First-principles data

Crystal	Space group	Case	Functional	Result	lab value
400 nm thick Ga21In15N36 with a doping level of 1E17/cm³ and containing Li-O centers	-	-	VASP (PBE+U)	voltage under open-circuit conditions 1.34 V	-
Ce2Ir6B3	No. 187	-	PBE	volume per atom 14.4 Å³/atom	-
InSiTe3	No. 162	-	derived from G0W0 from r2SCAN	theoretical G0W0 bandgap mismatch relative to a target of 1.7 eV 0.63 eV	-
Mn2FeF6	No. 12	-	r2SCAN+U	enthalpy of formation -2.77 eV atom⁻¹	-
TaWMoC2	No. 160	-	PET-OMat-S (machine-learned potential)	single-crystal elastic constant C44 108.7 GPa; Poisson's ratio from the Hill-averaged bulk and shear moduli 0.313; longitudinal wave speed cL in a polycrystal 5.756 km s⁻¹; S-wave velocity of the polycrystalline material 3.003 km s⁻¹; ΘD (elastic) 435.1 K	-
SrGaGe	No. 187	-	r²SCAN	ρ_calc 5.131 g cm⁻³; average nearest-neighbor distance ⟨dNN⟩ 2.780 Å	-
Ni3P	No. 146	-	PBEsol	volume per atom 10.6 Å³/atom	Ni3P (I-4): volume 10.98 Å³/atom (diffraction)
Na2AgSb	No. 194	-	HSE06	theoretical direct gap Eg^dir 0.46 eV	-
SnSSe	Imm2	on the lattice of MoSSe	PBE+D3(BJ)	average nearest-neighbor distance ⟨dNN⟩ 2.481 Å; mean distance d_avg of the 6 nearest atoms from the Sn site 2.811 Å	-
KMnS2	No. 122	-	r²SCAN	ρ_calc 2.75 g cm⁻³; energy above the lowest-energy combination of other phases 77 meV per atom; cohesive energy of the solid 3.60 eV atom⁻¹	-
Ba2Cu2CdS4	No. 115	-	r²SCAN	ρ_calc 5.31 g cm⁻³; energy above the lowest-energy combination of other phases 55 meV per atom; cohesive energy of the solid 4.05 eV atom⁻¹	-
CaAgAs	No. 189	-	r²SCAN	ρ_calc 5.77 g cm⁻³; energy above the lowest-energy combination of other phases -43 meV per atom; cohesive energy of the solid 3.51 eV atom⁻¹; density of states at the Fermi level 0.00 per eV per atom	-
CdMgS2	No. 156	-	HSE06	theoretical minimum vertical band gap 3.115 eV	-
RbHSe	No. 186	-	HSE06	theoretical band gap Eg 3.68 eV	-
Eu3MgSi2O8	No. 15	-	r2SCAN, from the elastic constants	compressional wave speed in the polycrystal 5.62 km s⁻¹; S-wave velocity VS of the polycrystalline aggregate 3.16 km s⁻¹; Debye temperature (TD) derived from the elastic tensor 445 K	-
hexagonal SrNiO3	No. 194	-	r2SCAN+U	enthalpy of formation -1.85 eV atom⁻¹	-
K2TlInI4	No. 69	-	HSE06	theoretical direct gap Eg^dir 3.30 eV	-
alpha-B	No. 166	(0001) plane strained biaxially by -1%	PET-OMat-S (machine-learned potential)	elastic strain energy 2.474 meV per atom; average in-plane normal stress (+ tensile, − compressive) -5.611 GPa	-
YPd6Tl	Fm-3m	-	r²SCAN	net magnetization 0.00 μ_B/atom	-
PmNiO3	No. 62	transition: Curie	r2SCAN+U linear response, Monte Carlo	Curie temperature from linear response 499 K	-
Sr5Co2Fe2O11	No. 139	double counting: following, kelvin: 600	PBEsol+DMFT at 600 K, paramagnetic	Eg (DMFT, paramagnetic) 1.8 eV; maximum persistent local magnetic moment along one axis in the paramagnetic state (DMFT) 4.6 μB; maximum instantaneous local moment along a single axis (DMFT) 4.65 μB	-
Cs2ZnCl2F2	No. 62	-	r2SCAN+rVV10	volume per atom 25.6 Å³/atom	-
GeSiN2O	P21	-	PBEsol	length of lattice vector a 5.372 Å; cell length b 4.988 Å; c-axis lattice parameter 5.389 Å; angle β between the conventional lattice vectors a and c 116.7 °	-
AgAu3Sn	No. 198	-	r²SCAN	enthalpy of formation 0.05 eV atom⁻¹	-